compound & symmetry & case & functional & remark & result & experiment \\
\hline
monoclinic K₂LiCu₂Cl₆ & No. 12 & - & r²SCAN+rVV10 & - & formation energy -1.5 eV/atom & - \\
tetragonal Co₄Ga₃Pb & No. 123 & - & PBEsol & - & density 10.52 g/cm³; mean distance to the nearest neighbour 2.506 Å; lattice constant a 2.925 Å; lattice constant c 12.03 Å; mean distance from the Pb site to its 8 nearest neighbours 2.825 Å & - \\
NdIrIn2 & Cmcm & - & r²SCAN & - & shear modulus 32.1 GPa; Young's modulus 86.6 GPa; Poisson ratio 0.35; density 10.3 g/cm³; hydrostatic bulk modulus 94.4 GPa; universal anisotropy index 1.7 & - \\
trigonal NaLiPuCl₆ & No. 163 & - & r²SCAN+U & - & formation energy -2.1 eV/atom & - \\
tetragonal ScZr₃Sb₂ & No. 107 & - & r²SCAN & - & mean on site force constant (Sc) 95 N/m; mean on site force constant (Zr) 137 N/m; mean on site force constant (Sb) 150 N/m & - \\
tetragonal Pt₅SnSi(112) slab & No. 123 & top layer 2 Pt, then PtSnSi & r²SCAN & - & surface energy 1.6 J/m2 & - \\
a-Mn₀.₇₅B₀.₂₅ & - & - & r²SCAN & a learned potential made the glass & harmonic heat capacity (500 K) 0.534 J/(g K); harmonic heat capacity (600 K) 0.543 J/(g K) & - \\
monoclinic Sc₂Si₉B₃₆C & No. 8 & - & r²SCAN & - & gap slope with pressure -3.0 meV/GPa; calculated gap slope with log volume 0.52 eV; hydrostatic bulk modulus 173 GPa & - \\
monoclinic Sc₄Bi₂AsTe & No. 10 & - & r²SCAN+rVV10 & - & absorption of a small sphere in water (400 to 700 nm) 12 μm²/μm³; absorption of a small sphere in water (700 to 1350 nm) 6.2 μm²/μm³ & - \\
monoclinic Ba₆TeSe₅ & No. 12 & 300 K & r²SCAN+rVV10 & - & frequency below which heat is carried in 100 nm grains (50%) 54 cm-1; frequency below which heat is carried in 100 nm grains (90%) 91 cm-1 & - \\
tetragonal V₂CrIr₂CuAl₂ & No. 115 & - & r²SCAN & - & bulk modulus 199 GPa & - \\
monoclinic Ba₃Sr₂CaO₆ & No. 12 & - & r²SCAN & - & hole mass (at 3° from [10−1]) 0.94 m_e; hole mass (at 3° from [101]) 4.2 m_e; hole mass (along b) 8.7 m_e & - \\
Sc4MgAu5 & P4/mmm & - & r²SCAN & - & nearest neighbours (Sc–Au) 2.88 Å; nearest neighbours (Mg–Au) 2.91 Å & - \\
orthorhombic Sr₂PtIrN₂ & No. 47 & - & r²SCAN & - & field gradient Vzz (Sr) -4.23 ×10²¹ V/m²; field gradient's asymmetry (Sr) 0.26; quadrupole coupling size (Sr) 31.2 MHz; highest NQR line (Sr) 5.17 MHz & - \\
hexagonal YAuO₂ & No. 194 & - & HSE06+BSE & - & refractive index at 589 nm with excitons 2.659 & - \\
Ca6ScS8 & Fm-3m & - & r²SCAN & - & absorption of a small sphere in water (400 to 700 nm) 0.44 μm²/μm³; absorption of a small sphere in water (700 to 1350 nm) 6.2 μm²/μm³ & - \\
LiNi4O5 & I4/m & - & r²SCAN+U & - & shear modulus 102 GPa; Young's modulus 259 GPa & - \\
monoclinic Ba₂SnAs₂ & No. 14 & - & r²SCAN+rVV10 & - & distance to the next valence band 0.00 eV & - \\
orthorhombic Sr₆RhIr & No. 38 & - & r²SCAN+rVV10 & metallic, and in good metals electrons carry most of the heat & bulk over shear modulus 1.78; longitudinal sound speed 2.88 km/s; transverse sound speed 1.63 km/s; mean sound speed 1.82 km/s; Debye temperature 163 K; minimum lattice thermal conductivity 0.31 W/(m K) & - \\
trigonal Ce₂(CN₂)N₂ & No. 164 & - & r²SCAN & - & mean phonon frequency (Ce) 156 cm-1; mean phonon frequency (C) 828 cm-1; mean phonon frequency (N) 475 cm-1 & - \\
ZnGa3 & Cmmm & - & r²SCAN & - & shear modulus 7.1 GPa; Young's modulus 20.6 GPa; Poisson ratio 0.45; density 6.76 g/cm³; hydrostatic bulk modulus 63.7 GPa; universal anisotropy index 0.32 & - \\
orthorhombic TlZnVF₆ & No. 74 & - & r²SCAN+U & - & electrons per atom (filled shells, V 3d) 2.9; band centre from the valence band top (filled shells, V 3d) -2.30 eV; electrons per atom (filled shells, F 2p) 5.7; band centre from the valence band top (filled shells, F 2p) -4.85 eV & - \\
LiBa3OsO6 & R-3c & - & r²SCAN & - & Neel temperature 70 K; mean field temperature 111 K; Curie Weiss temperature -109 K; magnon bandwidth 20 meV; fastest magnon speed 15 km/s; slowest magnon speed 6.8 km/s & - \\
monoclinic BaWF₆ & No. 12 & - & r²SCAN+U & - & formation energy -3.3 eV/atom & - \\
rhombohedral RhF₃ & No. 167 & holes & HSE06 + SOC & - & Seebeck coefficient at 300 K (doping 1e+18 per cm³) 714 μV/K; Seebeck coefficient at 300 K (doping 1e+19 per cm³) 517 μV/K; Seebeck coefficient at 300 K (doping 1e+20 per cm³) 328 μV/K; Seebeck coefficient at 300 K (doping 1e+21 per cm³) 185 μV/K & - \\
clinopyroxene CaCoSi₂O₆ & - & - & HSE06 & - & sizes of the largest moments within atomic spheres (Co) 2.64 μB & ordered moment 3.3 μB (for Co, neutron powder diffraction) \\
Mg6Pd5Zn & Immm & - & r²SCAN & - & resistivity times mean free path along worst axis 12.6 ×10⁻¹⁶ Ω m² & - \\
interfacial Sc impurity occupying the Al, Ga or In site in the In₀.₅Al₀.₅As-on-In₀.₅Ga₀.₅As(001) heterostructure & - & 1.44×10¹⁴ atoms/cm² & r²SCAN & - & segregation energy (from the interior of In0.5Ga0.5As) -0.02 eV; segregation energy (from the interior of In0.5Al0.5As) -0.03 eV; partition energy (inside In0.5Al0.5As less inside In0.5Ga0.5As) 0.01 eV; shift of the band offsets (In0.5Al0.5As less In0.5Ga0.5As) 0.02 eV & - \\
SrCrIn5 & P4/mmm & - & r²SCAN & - & resistivity times mean free path along worst axis 18.3 ×10⁻¹⁶ Ω m²; spin polarisation of current -2 % & - \\
Hf2ZrInN & P4/mmm & - & r²SCAN & - & interband ε2 (3 eV) 20; interband ε2 (5 eV) 8.3 & - \\
kyawthuite (BiSbO₄) & - & holes & r²SCAN + SOC & - & Seebeck coefficient at 300 K (doping 1e+18 per cm³) 657 μV/K; Seebeck coefficient at 300 K (doping 1e+19 per cm³) 459 μV/K; Seebeck coefficient at 300 K (doping 1e+20 per cm³) 263 μV/K; Seebeck coefficient at 300 K (doping 1e+21 per cm³) 101 μV/K & - \\
monoclinic MnV₂Te₆ & No. 12 & - & r²SCAN+rVV10 & - & formation energy -0.4 eV/atom & - \\